AgNiF2 (space group R-3m) by DFT (r2SCAN) -> mean atomic spin moment of nickel including its induced spin density 1.96 μ_B
Sc3Zr3RhTe2 (space group P-62m) by DFT (r2SCAN) -> magnetic moment at the Sc site 0.10 μ_B, magnetic moment at the Zr site 0.07 μ_B, magnetic moment at the Rh site 0.05 μ_B
Ba3IrIn (space group P21/c), 193Ir Mössbauer spectrum by DFT (r2SCAN) -> isomeric shift of iridium referred to Ir metal 1.90 mm/s
Au4Ag3In3Sn2 (space group R3m) by PET-OMat-S (machine-learned potential) -> enthalpy of formation -0.12 eV/atom
B2 RhAl (space group Pm-3m), (100) surface, ending in half a plane of Al over Rh by DFT (r2SCAN) -> surface energy per unit area 2.48 J m-2
Fe2NiPt8 (space group C2/m) by DFT (r2SCAN) -> net magnetization 0.75 T, electron spin polarisation at εF -32 %
NbRu (space group P4/mmm), (001) face, terminated by half a layer of Ru over Nb by DFT (r2SCAN) -> isotropic part of the surface stress tensor (positive for tension) 4.1 N/m
Mg2GeBi (space group R3m) by r2SCAN+rVV10 -> N_4s(EF) of Ge in states/(eV·Ge atom) 0.018, N_4p(EF) of Ge in states/(eV·Ge atom) 0.36, N_6s(EF) of Bi in states/(eV·Bi atom) 0.010, N_6p(EF) of Bi in states/(eV·Bi atom) 0.54
SrAg4F12 (space group Im-3m) by hybrid DFT (HSE06) -> computed band gap Eg 0.00 eV
CaGeBr4 (space group C2/m) by rVV10 -> K0 20 GPa
manaksite (KNaMnSi4O10) by r2SCAN+U -> mh* along a 6.6 m_e
L12 PdCu3 (space group Pm-3m), +1.5% uniaxial strain along [110] by DFT (r2SCAN) -> V/N 12.5 A^3/atom; vs lab value: unstrained PdCu3 (Pm-3m): volume = 12.56 Å³/atom (diffraction)